crystal	space group	case	theory	result	experimental value
Sr2ZrSnO6	P21/c	at 300 K	r²SCAN	phonon thermal conductivity along the a axis 4.1 W m⁻¹ K⁻¹; lattice thermal conductivity along [010] 4.5 W m⁻¹ K⁻¹; lattice thermal conductivity along the c axis 4.4 W m⁻¹ K⁻¹	-
NaHoS2	R-3m, #166	for T = 600 K	r²SCAN	phonon thermal conductivity along the a axis 2.5 W m⁻¹ K⁻¹; lattice thermal conductivity along [010] 2.5 W m⁻¹ K⁻¹; lattice thermal conductivity along the c axis 1.0 W m⁻¹ K⁻¹	-
Li8CoO6	P63cm	at 300 K	r²SCAN+U	lattice thermal conductivity (kL) 6.9 W m⁻¹ K⁻¹; isotopically pure lattice thermal conductivity 7.0 W m⁻¹ K⁻¹; lattice thermal conductivity κL for 100 nm grains 4.9 W m⁻¹ K⁻¹; lattice thermal diffusivity (D_lat) 2.2 mm²/s; isochoric heat capacity per unit volume 3.21 MJ/(m³ K); anharmonic phonon line width in % of frequency (heat-capacity-weighted average) 2.4	-
PdSO4	P42/m, #84	for T = 300 K	r²SCAN	lattice thermal conductivity (kL) 14 W m⁻¹ K⁻¹; isotopically pure lattice thermal conductivity 15 W m⁻¹ K⁻¹; lattice thermal conductivity κL for 100 nm grains 8.9 W m⁻¹ K⁻¹; lattice thermal diffusivity (D_lat) 7.3 mm²/s; isochoric heat capacity per unit volume 1.94 MJ/(m³ K); anharmonic phonon line width in % of frequency (heat-capacity-weighted average) 1.0	-
MgRu2O6	P321, #150	for T = 300 K	r²SCAN	phonon thermal conductivity along the a axis 17 W m⁻¹ K⁻¹; lattice thermal conductivity along [010] 17 W m⁻¹ K⁻¹; lattice thermal conductivity along the c axis 20 W m⁻¹ K⁻¹	-
tetragonal scheelite BiVO4	I41/a	at 300 K	r²SCAN	lattice thermal conductivity (kL) 1.7 W m⁻¹ K⁻¹; isotopically pure lattice thermal conductivity 1.7 W m⁻¹ K⁻¹; lattice thermal conductivity κL for 100 nm grains 1.6 W m⁻¹ K⁻¹; lattice thermal diffusivity (D_lat) 0.66 mm²/s; isochoric heat capacity per unit volume 2.52 MJ/(m³ K); anharmonic phonon line width in % of frequency (heat-capacity-weighted average) 6.4	BiVO4 (C2/c): thermal conductivity 1.74 W/(m K) (polycrystal, 96% dense, 295 K, laser flash diffusivity with DSC heat capacity)
CaMnO3	R-3, #148	for T = 600 K	r²SCAN+U	phonon thermal conductivity along the a axis 5.2 W m⁻¹ K⁻¹; lattice thermal conductivity along [010] 5.2 W m⁻¹ K⁻¹; lattice thermal conductivity along the c axis 3.9 W m⁻¹ K⁻¹	-
SmEr3S6	P21/m, #11	for T = 300 K	r²SCAN	lattice thermal conductivity (kL) 3.4 W m⁻¹ K⁻¹; isotopically pure lattice thermal conductivity 3.5 W m⁻¹ K⁻¹; lattice thermal conductivity κL for 100 nm grains 2.3 W m⁻¹ K⁻¹; lattice thermal diffusivity (D_lat) 2.0 mm²/s; isochoric heat capacity per unit volume 1.67 MJ/(m³ K); anharmonic phonon line width in % of frequency (heat-capacity-weighted average) 1.8	-